Calculated properties

Crystal  Space group  Case  expt.  Method  Result
cubic magnesium germanide  -  -  bulk modulus = 54.6 GPa (single crystal, from measured single-crystal elastic constants)  SevenNet-0 (machine-learned potential)  bulk modulus 48 GPa
orthorhombic lead chloride  -  -  -  r2SCAN+rVV10  valence-band separation Ev1 − Ev2 0.00 eV
Be5Te3Se2  No. 119  -  -  r²SCAN  Bader partial charge averaged over Be sites 1.59 e; Bader partial charge averaged over Te sites -1.55 e; Bader partial charge averaged over Se sites -1.63 e
CsK2PaF8  No. 119  -  -  r²SCAN  V/N 19.1 Å^3/atom
MgIrO4  No. 30  -  -  r²SCAN  vibrational free energy at 50 K 75 meV per atom; vibrational free energy at 100 K 74 meV per atom; vibrational free energy at 200 K 67 meV per atom; vibrational free energy at 298 K 54 meV per atom; vibrational free energy at 600 K -20 meV per atom; vibrational free energy at 1000 K -174 meV per atom
NiSiSe3  C2/m  -  -  r2SCAN+rVV10 shifted to the HSE06 gap  calculated E_onset − Eg 0.49 eV; direct absorption onset at α = 10 μm⁻¹ 3.13 eV; absorption coefficient at 589 nm from direct transitions 0.00 per μm; maximum theoretical PV efficiency for a 0.5-micrometer-thick absorber (direct absorption only) 9.8 %
SrSiAs2  I-42d  -  -  HSE  ε∞ 9.32; real part of the refractive index 3.05; optical anisotropy Δn 0.224; reflectivity below the band gap 0.257; αel 17.6 Å³ per formula unit
lanthanum monosulfide (LaS)  No. 194  -  -  r2SCAN+rVV10  ρλ along the worst axis 102 ×10⁻¹⁶ Ω m²
Ge3As2Te6  No. 160  -  -  HSE06 with spin–orbit coupling  Seebeck coefficient S of the undoped material at 600 K 39 uV/K; Seebeck coefficient S of the undoped material at 900 K 22 uV/K
Cs3VCl7  P4/mbm  -  -  r2SCAN+U+rVV10  electron effective mass 5.00 mₑ
LaTaIr  No. 129  -  -  r²SCAN  average QTAIM atomic volume of La 24.8 Å^3; average QTAIM atomic volume of Ta 15.7 Å^3; average QTAIM atomic volume of Ir 30.7 Å^3
zinc aluminate spinel  -  carbon incorporated on the zinc sublattice, 1-in-8 replacement  -  r²SCAN  ΔE_sub 7.48 eV
strontium carbonate (SrCO3)  No. 12  -  SrCO3 (Pnma): formation enthalpy = -1218.4 kJ/mol, or -2.5255 eV/atom (298 K)  GGA-PBEsol  formation energy from the elements -2.34 eV atom⁻¹
YCoNi2Ga4  No. 166  -  -  r²SCAN  Bader partial charge averaged over Y sites 1.66 e; Bader partial charge averaged over Co sites -0.21 e; Bader partial charge averaged over Ni sites -0.54 e; Bader partial charge averaged over Ga sites -0.09 e
LiCa2ScTe4  No. 10  -  -  r2SCAN+rVV10  modulus of the scandium nuclear quadrupole coupling e²Qq/h 9.68 MHz; highest pure quadrupole resonance frequency of scandium 2.07 MHz
NbNi2TeSe2  No. 11  -  -  r2SCAN+rVV10  density of states at the Fermi energy including spin-orbit interaction 0.58 per eV per atom